[experimental] NiSe (NiAs type, P63/mmc, Z = 2): unit cell volume = 63 Å³
[experimental] MnO (rock salt, Fm-3m, 8 atoms per cell, 299 K, X-ray diffraction): unit cell volume = 88 Å³
[experimental] ZrRe2 (P63/mmc, Z = 4, polycrystal, powder XRD): unit cell volume = 208 Å³
[experimental] FeTiO3 (R3c, hexagonal axes, 30 atoms per cell, powder diffraction): unit cell volume = 313 Å³
[experimental] Cs2SnI6 (cubic, Fm-3m, Z = 4, powder, 298 K, XRD Rietveld refinement): unit cell volume = 1570 Å³
[experimental] GdPdAl (Pnma, Z = 4, 295 K, XRD): unit cell volume = 240 Å³
[experimental] Y3InC (Pm-3m, 5 atoms per cell, single crystal, single-crystal diffraction): unit cell volume = 118 Å³
[experimental] Mg13Ir3 (R-3c, hexagonal axes, 96 atoms per cell, diffraction): unit cell volume = 1890 Å³
[experimental] CeO2 (Fm-3m, Z = 4, polycrystal, X-ray diffraction): unit cell volume = 158 Å³
[experimental] MgB2 (P6/mmm, Z = 1, powder, 298 K, X-ray diffraction): unit cell volume = 29 Å³
[experimental] Ce2O2S (A-type rare earth oxide, P-3m1, 5 atoms per cell): unit cell volume = 95 Å³
[experimental] Bi2Te3 (rhombohedral tetradymite, R-3m, hexagonal axes, 15 atoms per cell): unit cell volume = 507 Å³
[experimental] CsC8 (hexagonal stage-1 (CsC8-I), P6222, 27 atoms per cell, 300 K, neutron powder diffraction): unit cell volume = 380 Å³
[experimental] Au (fcc, Fm-3m, 4 atoms per cell): unit cell volume = 67 Å³
[experimental] InF3 (VF3 type, R-3c, hexagonal axes, Z = 6): unit cell volume = 367 Å³
[experimental] WC (P-6m2, 2 atoms per cell, X-ray diffraction): unit cell volume = 21 Å³